{"formula": "LiCaAlN2", "sg": "P21/c, #14", "case": "pH: 7", "xc": "a Pourbaix diagram (r²SCAN, with tabulated energies of ions and oxides)", "thermodynamic driving force for aqueous decomposition at pH 7 and a potential of 1.23 V [eV atom⁻¹]": 3.26, "mole fraction of constituent elements other than O and H leached or evolved as gas at 1.23 V, pH 7 [%]": 80}